boron nitride (0001) (P6₃/mmc)/sodium yttrium sulfide (0001) (R3̄m) stack
functional: r²SCAN+rVV10
ideal work of separation (W_sep): 0.298 J m-2
shortest interfacial contact distance: 2.61 Å
dipole potential step across the interface: 0.172 eV

a-Ge₂₇Si₂₀Te₅₃
functional: DFT-r2SCAN
remark: a learned potential made the glass
low-frequency dielectric constant: 17.7

pseudowollastonite (monocalcium silicate) (C2/c)
functional: DFT-r2SCAN
calculated E_g^dir: 5.45 eV

K2CeHo2S6 (C2/m)
functional: r²SCAN+rVV10
average Bader volume of K: 21.8 Å3
average Bader volume of Ce: 18.3 Å3
average Bader volume of Ho: 15.3 Å3
average Bader volume of S: 34.0 Å3

NbMo₂Ga (P4₂/mmc)
functional: DFT-r2SCAN
formation energy per atom: -0.22 eV atom⁻¹

antiperovskite Ca₃BiN (Pm3̄m), diffusion of interstitial calcium, ion charge: 2, path: the easiest
functional: HSE06 on a learned potential's paths
migration energy ΔE_m: 0.35 eV

gallium phosphide (110) (F4̄3m) on top of thorium(IV) nitride (011̄5) (R3̄m), coincidence cell 3
functional: r²SCAN+rVV10 with HSE06 band edges
band offset VBM(GaP) − VBM(Th₃N₄): -0.613 eV
band offset CBM(GaP) − CBM(Th₃N₄): -0.635 eV

Ir₄NiSi₂ (R3̄m)
functional: DFT-PBEsol
volume: 13.4 Å^3/atom

indium phosphide/MgS₁₋ₓSeₓ (x = 0.75) heterojunction on a (110) InP substrate
functional: HSE06 + SOC
band offset VBM(InP) − VBM(MgS₀.₂₅Se₀.₇₅): 1.458 eV
calculated E_g(InP): 1.384 eV
calculated E_g(MgS₀.₂₅Se₀.₇₅): 3.614 eV

Ti2WCr3 (P4/mmm)
functional: DFT-r2SCAN
net spin moment: 0.59 Bohr magnetons per atom

Ti4Cr2Ge5 (Ibam), (010) surface, no spin
functional: DFT-PBEsol
work function: 4.34 eV

Mg2Sn2GeO8 (C2/m), (100) surface, 15.0 Å film
functional: r²SCAN+rVV10
E_surf: 1.03 J m-2

In₂CrF₈ (C2/m)
functional: r²SCAN+U
average on-site plus induced spin moment μ_s per Cr: 4 μB

Ag₃MnCl₆ (P2₁/c)
functional: DFT-HSE06
calculated E_g^dir: 0.43 eV

Sc₂Ir₂Ga₃Ge (Cm)
functional: DFT-r2SCAN
Sc 3d projected DOS at the Fermi level (states/eV per Sc atom): 0.73
Ir 5d projected DOS at the Fermi level (states/eV per Ir atom): 0.42
Ga 4s projected DOS at the Fermi level (states/eV per Ga atom): 0.029
Ga 4p projected DOS at the Fermi level (states/eV per Ga atom): 0.30
Ge 4s projected DOS at the Fermi level (states/eV per Ge atom): 0.026
Ge 4p projected DOS at the Fermi level (states/eV per Ge atom): 0.26

NaIF₆ (R3̄)
functional: r²SCAN shifted to the HSE06 gap
long-wavelength limit of the optical refractive index n_∞: 1.62
high-frequency dielectric constant: 2.62
index of refraction n for 589 nm light: 1.66
static electronic birefringence: 0.003
optical anisotropy Δn (589 nm): 0.001
constringence: 24

BaPtBiO6 (P-31c)
functional: SevenNet-l3i5 (machine-learned potential)
modulus of rigidity (Hill average): 31.31 GPa
Hill-averaged Young's modulus: 82.38 GPa
ω_max(Γ) of the simulation cell: 603.3 cm-1
energy relative to the P312 ordering: -1.706 meV/atom
Poisson's ratio (Hill): 0.316
polycrystalline longitudinal elastic wave velocity v_l: 4.108 km s⁻¹

Al₄(P₂S₆)₃ (001) surface (C2), terminated by 9 S, with 3 P beneath
functional: r²SCAN+rVV10
E_surf: 0.14 J m-2

Ca₂Pt₃CuGa₄ (P4̄m2), La_Ca defect, sublattice concentration 1/8
functional: GAM
DOS within ~0.4 eV of E_F: 0.504 states/eV per atom

potassium(110) deposited on ruthenium monosilicide (110)
functional: r²SCAN+rVV10
separation work: 1.25 J m-2
work of adhesion (lesser of the work of separation and twice the metal surface energy): 0.26 J m-2
wetting angle: 0 °
interfacial distance: 2.88 Å

NiRu/a-ZrO₂ gate stack
functional: r²SCAN with HSE06 band edges
remark: a learned potential made the glass; doubtful
p-type SBH: 3.485 eV

Tl₄MgU₃Te₈ (R3̄m)
functional: r²SCAN+rVV10
5s-projected electron count per Te site in the occupied bands: 1.7
centre of gravity of the occupied Te 5s states with respect to the Fermi energy: -11.15 eV
5p-projected electron count per Te site in the occupied bands: 4.4
centre of gravity of the occupied Te 5p states with respect to the Fermi energy: -2.67 eV

V₂Mo₆Cr (P3̄m1)
functional: DFT-r2SCAN
imaginary part of the dielectric constant due to interband transitions at 3 eV: 25
imaginary part of the dielectric constant due to interband transitions at 5 eV: 16

rutile MgF2 (P42/mnm), -3% biaxial strain in the (001) plane, other dimensions held
functional: CHGNet 0.3.0 (machine-learned potential)
remark: without LO-TO splitting
maximum zone-center phonon frequency (no LO-TO splitting): 532 cm-1
measured: unstrained MgF2 (rutile, P42/mnm): highest zone-centre phonon 511.2 cm⁻¹ (single crystal, 300 K, Raman spectroscopy)